First-principles data

## TaTiB3 (space group No. 63)
r2SCAN results
mean atomic volume: 10 Å³ per atom

## Ti6O (space group No. 162), +2% [11-20] uniaxial strain
CHGNet 0.3.0 (machine-learned potential) results
mean atomic volume: 16 Å³ per atom
observed: unstrained Ti6O (P-31m): volume 15.43 Å³/atom (diffraction)

## Ga3RhScY2Si2 (space group No. 38)
r2SCAN results
mean atomic volume: 18 Å³ per atom

## As4GeS8 (space group No. 216), under 3 GPa
r2SCAN results
mean atomic volume: 21 Å³ per atom

## Ti3CuS6 (space group No. 148)
HSE06 results
mean atomic volume: 18 Å³ per atom

## CrSrCs2Cl6 (space group No. 139)
r²SCAN+U+rVV10 results
mean atomic volume: 30 Å³ per atom

## La2ZrPt4Ga3 (space group P-4m2)
r2SCAN results
mean atomic volume: 20 Å³ per atom

## strontium telluride (SrTe) (space group No. 129)
r²SCAN+rVV10 results
mean atomic volume: 34 Å³ per atom

## GaPd2Ti2Sb (space group No. 40)
HSE06 results
mean atomic volume: 18 Å³ per atom

## SnTiO3 (space group No. 160)
r²SCAN+rVV10 results
mean atomic volume: 12 Å³ per atom

## CrZrO4 (space group P1)
r²SCAN+U results
mean atomic volume: 11 Å³ per atom

## Sn2NbS5Se (space group No. 156), -2.25% [11-20] uniaxial strain
r²SCAN+rVV10 results
mean atomic volume: 22 Å³ per atom

## lanthanum cobaltite (LaCoO3) (space group No. 74)
PBEsol results
mean atomic volume: 11 Å³ per atom
observed: LaCoO3 (Pm-3m): volume 11.15 Å³/atom (diffraction)

## C6H16Al2Cl4N2 (space group No. 2)
MACE-MPA-0+D3(BJ) (machine-learned potential) results
mean atomic volume: 12 Å³ per atom

## Zr2YN3 (space group No. 139), biaxially strained by +0.5% in the (001) plane
MS-B86bl results
mean atomic volume: 13 Å³ per atom

## AlGaFe (space group No. 107)
r2SCAN results
mean atomic volume: 13 Å³ per atom

## Mg2Ca4Te5S (space group No. 12)
r2SCAN results
mean atomic volume: 29 Å³ per atom

## NbTl2LiS4 (space group No. 70)
r²SCAN+rVV10 results
mean atomic volume: 26 Å³ per atom

## Cu3Al (space group I4/mmm)
MACE-MPA-0 (machine-learned potential) results
mean atomic volume: 12 Å³ per atom

## ZnMg5S2Te4 (space group No. 156), biaxially strained by +1.2% in the (0001) plane
HSE06 results
mean atomic volume: 30 Å³ per atom

## Cu7AuIn (space group Imm2)
r2SCAN results
mean atomic volume: 13 Å³ per atom

## Zr10Si7 (space group P-31m)
r2SCAN results
mean atomic volume: 19 Å³ per atom

## BeO (space group P42/mnm), no spin
r2SCAN results
mean atomic volume: 7 Å³ per atom
observed: BeO (P42/mnm): volume 6.97 Å³/atom (diffraction)

## Gd2ScGaO6 (space group P21/c)
HSE06 results
mean atomic volume: 12 Å³ per atom